Calculated properties

Rb₂CuCl₂F₄ (space group I4/mmm) by HSE06 -> size of the largest magnetic moment inside any copper atomic sphere 0.78 μ_B
Cu₄O(PO₄)₂ (space group Pnma) by HSE06 -> size of the largest magnetic moment inside any copper atomic sphere 0.77 μ_B, size of the largest magnetic moment inside any oxygen atomic sphere 0.15 μ_B
Mo9Se11 (space group Cmcm) by HSE06 -> size of the largest magnetic moment inside any molybdenum atomic sphere 0.34 μ_B
ZrNb₃(PO₄)₆ (space group R3) by HSE06 -> size of the largest magnetic moment inside any niobium atomic sphere 0.48 μ_B
C₉H₁₀Cl₂CuN₂ (space group P-1) by HSE06 -> size of the largest magnetic moment inside any copper atomic sphere 0.68 μ_B
CaMg₁₄VO₁₆ (space group P4/mmm) by HSE06 -> size of the largest magnetic moment inside any vanadium atomic sphere 2.22 μ_B
Mn₄CrO₈ (space group C2/m) by HSE06 -> size of the largest magnetic moment inside any manganese atomic sphere 4.18 μ_B, size of the largest magnetic moment inside any chromium atomic sphere 2.42 μ_B
Ba₂ZnReO₆ (space group Fm-3m) by HSE06 -> size of the largest magnetic moment inside any rhenium atomic sphere 0.45 μ_B
goethite (FeO(OH)) (space group Pnma) by HSE06 -> size of the largest magnetic moment inside any iron atomic sphere 3.97 μ_B; vs observed: ordered moment 3.8 μB (powder, for Fe, quoted from Bocquet and Kennedy)
Sr2CuO2Se (space group P4/mmm) by HSE06 -> size of the largest magnetic moment inside any copper atomic sphere 0.67 μ_B
K₂CuNiF₆ (space group P4/mmm) by HSE06 -> size of the largest magnetic moment inside any nickel atomic sphere 1.76 μ_B, size of the largest magnetic moment inside any copper atomic sphere 0.85 μ_B
Ta₂MoTe₂S₄ (space group P3m1) by HSE06 -> size of the largest magnetic moment inside any tantalum atomic sphere 0.37 μ_B